DFT results

r2SCAN run on TaVN2 (P-6m2, #187) finished: shear modulus (VRH average) = 254.7 GPa, VRH Young's modulus = 613.3 GPa, elastic tensor component C11 = 648.2 GPa, elastic tensor component C12 = 192.0 GPa, elastic tensor component C13 = 137.1 GPa, elastic tensor component C33 = 894.3 GPa
PET-OMAD-S (machine-learned potential) run on sphalerite ZnTe finished: shear modulus (VRH average) = 23.45 GPa, VRH Young's modulus = 60.69 GPa, elastic tensor component C11 = 69.01 GPa, elastic tensor component C12 = 39.19 GPa, elastic tensor component C44 = 31.76 GPa, ν_H = 0.294; vs lab value: shear modulus 23.5 GPa, Young's modulus 61.1 GPa, C11 71.3 GPa (cubic), C12 40.7 GPa (cubic), C44 31.3 GPa (298 K), Poisson's ratio 0.3 (isotropic average of measured elastic constants)
PET-OMat-S (machine-learned potential) run on ZrNbCN (I41md) finished: shear modulus (VRH average) = 156.0 GPa, VRH Young's modulus = 389.0 GPa, elastic tensor component C11 = 547.5 GPa, elastic tensor component C12 = 120.6 GPa, elastic tensor component C13 = 124.5 GPa, elastic tensor component C33 = 475.7 GPa
r2SCAN run on HgCdSe2 (P3m1) finished: shear modulus (VRH average) = 13.81 GPa, VRH Young's modulus = 37.98 GPa, elastic tensor component C11 = 70.54 GPa, elastic tensor component C12 = 44.43 GPa, elastic tensor component C13 = 36.55 GPa
PET-MAD-S 1.6+D3(BJ) (machine-learned potential) run on SnPI (Cm, #8) finished: shear modulus (VRH average) = 12.75 GPa, VRH Young's modulus = 32.87 GPa
PBEsol run on Li2MoO4 (Fd-3m) finished: shear modulus (VRH average) = 38.44 GPa, VRH Young's modulus = 97.87 GPa, elastic tensor component C11 = 107.2 GPa, elastic tensor component C12 = 54.14 GPa, elastic tensor component C44 = 49.26 GPa
PBEsol run on antifluorite Rb2Te finished: shear modulus (VRH average) = 5.68 GPa, VRH Young's modulus = 14.84 GPa, elastic tensor component C11 = 21.10 GPa, elastic tensor component C12 = 8.60 GPa, elastic tensor component C44 = 5.33 GPa
PET-OMat-S+D3(BJ) (machine-learned potential) run on SnGeS4 (I4_1/a, #88) finished: shear modulus (VRH average) = 17.41 GPa, VRH Young's modulus = 44.50 GPa, highest Γ-point phonon frequency of the simulation cell = 423.3 cm⁻¹, mixing enthalpy with respect to P42/nmc GeS2 and P42/nmc SnS2 = -1.183 meV atom⁻¹, ν_H = 0.278
PBEsol run on MgZnTe2 (P-4m2, #115), -4.5% biaxial strain in the (001) plane finished: shear modulus (VRH average) = 13.84 GPa, VRH Young's modulus = 38.07 GPa, elastic tensor component C11 = 81.45 GPa, elastic tensor component C12 = 26.29 GPa, elastic tensor component C13 = 41.42 GPa
PET-OMAD-S (machine-learned potential) run on BAl3As4 (R3m, #160) finished: shear modulus (VRH average) = 40.29 GPa, VRH Young's modulus = 102.8 GPa, elastic tensor component C11 = 130.4 GPa, elastic tensor component C12 = 49.50 GPa, elastic tensor component C13 = 41.44 GPa, elastic tensor component C33 = 165.9 GPa
MACE-MPA-0 (machine-learned potential) run on Al2CGe (P6_3/mmc, #194) finished: shear modulus (VRH average) = 32.76 GPa, VRH Young's modulus = 89.04 GPa, elastic tensor component C11 = 198.9 GPa, elastic tensor component C12 = 95.85 GPa, elastic tensor component C13 = 43.41 GPa, elastic tensor component C33 = 191.9 GPa
PBEsol run on Ga3P2Sb (P3m1, #156), on the lattice of In3P2Sb finished: shear modulus (VRH average) = 27.23 GPa, VRH Young's modulus = 55.72 GPa, elastic tensor component C11 = 56.45 GPa, elastic tensor component C12 = 4.46 GPa, elastic tensor component C13 = -1.20 GPa, elastic tensor component C33 = 58.31 GPa
MACE-MPA-0 (machine-learned potential) run on IrCu3Al8 (C2, #5) finished: shear modulus (VRH average) = 43.55 GPa, VRH Young's modulus = 116.9 GPa, ν_H = 0.342, polycrystalline longitudinal elastic wave velocity v_l = 5.764 km/s, v_t (polycrystal) = 2.823 km/s, θ_D from the mean sound velocity = 381.4 K
PET-OMAD-S (machine-learned potential) run on ZrCu2Zn (Fm-3m) finished: shear modulus (VRH average) = 33.92 GPa, VRH Young's modulus = 93.46 GPa, elastic tensor component C11 = 154.1 GPa, elastic tensor component C12 = 114.0 GPa, elastic tensor component C44 = 48.18 GPa, ν_H = 0.378
PET-OMat-S (machine-learned potential) run on W2VN3 (P-6m2) finished: shear modulus (VRH average) = 173.2 GPa, VRH Young's modulus = 443.8 GPa, elastic tensor component C11 = 595.3 GPa, elastic tensor component C12 = 186.2 GPa, elastic tensor component C13 = 203.6 GPa, elastic tensor component C33 = 666.0 GPa
PET-MAD-S 1.6 (machine-learned potential) run on ScGaAlN3 (P3m1, #156) finished: shear modulus (VRH average) = 148.4 GPa, VRH Young's modulus = 368.5 GPa, elastic tensor component C11 = 485.7 GPa, elastic tensor component C12 = 142.2 GPa, elastic tensor component C13 = 86.39 GPa, elastic tensor component C33 = 534.4 GPa